With r²SCAN, we obtain for tetragonal Co5Zn4 in I4/mmm, #139 a d_NN(Co–Zn) of 2.49 Å. With r2SCAN+rVV10, we obtain for Cu (111) (Fm-3m) with a Sb (0001) (R-3m) overlayer an ideal work of separation of 1.43 J/m2, a minimum distance across the interface d_min of 2.66 Å and a Φ(film) − Φ(substrate) of -0.572 eV. With r²SCAN, we obtain for LiIO3 in P63 (at 2.5 GPa) a directionally averaged lattice thermal conductivity κ_L at 300 K of 3.408 W/(m K), a lattice contribution to the thermal conductivity normal to the c axis at 300 K of 3.153 W/(m K), a lattice contribution to the c-axis thermal conductivity at 300 K of 3.917 W/(m K) and an orientation-averaged phonon thermal conductivity at 300 K for isotopically pure material of 3.414 W/(m K). Experiment gives LiIO3 (P63) at ambient pressure a thermal conductivity of 1.27 W/(m K) (in the basal plane, 298 K) and a thermal conductivity of 0.65 W/(m K) (along c, 300 K). Experiment gives LiIO3 (α, P63) at ambient pressure a thermal conductivity of 1.27 W/(m K) (single crystal, in the basal plane). With HSE06 + SOC, we obtain for CB electrons in cubic Ca6Si2NF in Fm-3m, #225 a maximum power factor per unit relaxation time (PF/τ) at 300 K of 4.7 ×10¹⁰ W/(m K² s), a maximum power factor per unit relaxation time (PF/τ) at 600 K of 13 ×10¹⁰ W/(m K² s) and a maximum power factor per unit relaxation time (PF/τ) at 900 K of 23 ×10¹⁰ W/(m K² s). Calculations on the 193Ir Mössbauer spectrum of tetragonal Ca2IrGa12 in P4/mmm, #123 with r²SCAN yield an isomer shift at Ir nuclei with respect to a metallic Ir absorber of 0.28 mm/s. With r2SCAN+rVV10, we obtain for tetragonal ordered AgI0.5Br0.5 in I-42d, #122 a hole eff. mass (ab plane) of 1.1 m0 and a c-axis hole effective mass of 1.0 m0. Calculations on monoclinic Y6SbAs3Se2 in C2/m, #12 with r2SCAN+rVV10 yield a C_abs/V of a small sphere in water (400–700 nm) of 9.8 μm²/μm³ and a C_abs/V of a small sphere in water (700–1350 nm) of 16 μm²/μm³. Calculations on Cs6Te2SeS in P3 with HSE06 yield a calculated bandgap energy of 2.5 eV. Calculations on orthorhombic La2ZnSnS5 in Cmc2_1, #36 with r²SCAN yield a mean Bader effective charge Q_B of La of 1.93 e, a mean Bader effective charge Q_B of Zn of 0.92 e, a mean Bader effective charge Q_B of Sn of 1.09 e and a mean Bader effective charge Q_B of S of -1.18 e. With r2SCAN+U, we obtain for triclinic CaY2MoO6 in P1, #1 an effective electron mass at 9° to the c direction of 3.0 m0 and a m_e* at 8° from a of 20 m0. With r2SCAN+U, we obtain for MnAm(SeO3)2Cl in P-1 an E_above_hull of 0.0 meV per atom, a calculated density of 5.48 g/cm^3 and an energy of formation including the spin-orbit interaction of -1.794 eV atom⁻¹. Calculations on monoclinic BaSI in C2/m, #12 with GGA-PBEsol (remark: without LO-TO splitting) yield a highest phonon wavenumber at q = 0 (without LO–TO splitting) of 490 cm⁻¹. With SevenNet-0 (machine-learned potential), we obtain for tetragonal Ta4V2MnFe in P4/mmm, #123 (remark: without LO-TO splitting) a highest phonon wavenumber at q = 0 (without LO–TO splitting) of 250 cm⁻¹. With r²SCAN, we obtain for monoclinic MgLa2TiO6 in C2/m, #12 a volume of 12 Å³/atom. In the lab, MgLa2TiO6 (P21/c) shows a volume of 12.10 Å³/atom (diffraction). With r2SCAN with HSE06 band edges, we obtain for a missing vanadium atom (Va_V) in alpha-Mg2V2O7 in P2_1/c, #14 (site 4e at 0.36 0.74 0.03, in the growth that favours it most) (remark: further charges may be stable) a defect formation energy at the valence band maximum (q = +2) of 2.96 eV, a defect formation energy at the valence band maximum (q = +1) of 3.96 eV, a defect formation energy at the valence band maximum (q = 0) of 4.98 eV, a defect formation energy at the valence band maximum (q = -1) of 8.12 eV and a defect formation energy at the valence band maximum (q = -2) of 12.31 eV. Calculations on trigonal Cs3LiPu2Br9 in P-3m1, #164 with r2SCAN+U yield a volume of 37 Å³/atom. Calculations on Bi2SiO5 in C2/c with r²SCAN yield a 2p orbital population per O atom (occupied states) of 5.1 and a mean energy of the filled oxygen 2p states measured from the valence band edge of -2.71 eV. With r²SCAN, we obtain for orthorhombic SrV3O9 in C222_1, #20 a VBM offset between the two spin channels of 0.08 eV and an energy of the other spin channel's band edge above the conduction band minimum of 2.53 eV. With r²SCAN, we obtain for cubic MgYZnGa in F-43m, #216 a lowest zone-centre optic mode frequency (negative when imaginary) of 124.0 cm⁻¹. With HSE06 + SOC, we obtain for CB electrons in monoclinic Ag2Al2GeO6 in C2/m, #12 a Seebeck coefficient at 900 K and a carrier concentration of 1e+18 cm⁻³ of -564 μV/K, a Seebeck coefficient at 900 K and a carrier concentration of 1e+19 cm⁻³ of -366 μV/K and a Seebeck coefficient at 900 K and a carrier concentration of 1e+20 cm⁻³ of -181 μV/K. With HSE06+BSE, we obtain for orthorhombic CaO2 in Cmcm, #63 (-1.5% biaxial strain in the (001) plane) a lowest direct exciton binding energy of 2.595 eV. Calculations on rhombohedral Li6Ir2Ga in R-3m, #166 with r²SCAN yield a calculated bandgap energy of 0.0 eV. With HSE06 + SOC, we obtain for CB electrons in cubic Mg2C in Fm-3m, #225 a maximum power factor per unit relaxation time (PF/τ) at 300 K of 6.8 ×10¹⁰ W/(m K² s), a maximum power factor per unit relaxation time (PF/τ) at 600 K of 19 ×10¹⁰ W/(m K² s) and a maximum power factor per unit relaxation time (PF/τ) at 900 K of 34 ×10¹⁰ W/(m K² s). With PET-OMAD-S (machine-learned potential), we obtain for rhombohedral ordered Sn0.4Si0.2Ge0.4 in R3m, #160 an E_form of 0.1 eV atom⁻¹. With r²SCAN, we obtain for rhombohedral ordered CdS0.2Se0.6Te0.2 in R3m, #160 (+1.2% uniaxial strain along [11-20]) a cell parameter a of 4.353 Å, a cell parameter along the c axis of 53.31 Å, a calculated density of 5.411 g/cm^3, a ⟨d_NN⟩ of 2.642 Å, a d_min(S–first shell) of 2.538 Å and a distance from S to its farthest first-shell neighbor of 2.622 Å. With GGA-PBEsol, we obtain for Ga5Si in P-62m a lowest zone-centre optic mode frequency (negative when imaginary) of 32.33 cm⁻¹. With PBEsol+DMFT at 600 K with a fixed double counting, paramagnetic, we obtain for tetragonal FeGa3 in P4_2/mnm, #136 an energy gap from paramagnetic DMFT of 0.4 eV, a largest equal-time local moment along one axis in DMFT of 1.68 Bohr magnetons and a largest screened local moment along one axis from paramagnetic DMFT of 0.00 Bohr magnetons. With r²SCAN, we obtain for Ti2PdIn in P21/m a stiffness matrix element C11 of 191 GPa, a stiffness matrix element C12 of 84.3 GPa, a stiffness matrix element C13 of 98.1 GPa, a stiffness matrix element C22 of 243 GPa, a stiffness matrix element C23 of 70.2 GPa and a stiffness matrix element C33 of 199 GPa. With r2SCAN+rVV10 with HSE06 band edges, we obtain for zirconium replacing yttrium (Zr_Y) in orthorhombic BaYAgSe3 in Cmcm, #63 (in the growth that favours it most) (remark: further charges may be stable) a formation energy ΔE_f with the Fermi level at the center of the bandgap of 0.73 eV. Calculations on fluorine replacing selenium (F_Se) in α-As2Se3 (site 4e at 0.13 0.62 0.6) with DD-RSH-CAM yield a donor level (1+/0) above E_v of 1.13 eV, a donor level (1+/0) below E_c of 1.13 eV, an acceptor level (0/1−) above E_v of 1.54 eV and an acceptor level (0/1−) below E_c of 0.72 eV. With r²SCAN, we obtain for trigonal YScO2Se in P3m1, #156 a volume of 16 Å³/atom. Calculations on triclinic MnGa2TeSe3 in P1, #1 with r2SCAN+rVV10 yield a stiffness matrix element C24 of -4.3 GPa, a stiffness matrix element C25 of -1.6 GPa, a stiffness matrix element C26 of 1.7 GPa, a stiffness matrix element C34 of -2.8 GPa, a stiffness matrix element C35 of -3.8 GPa and a stiffness matrix element C36 of 0.5 GPa.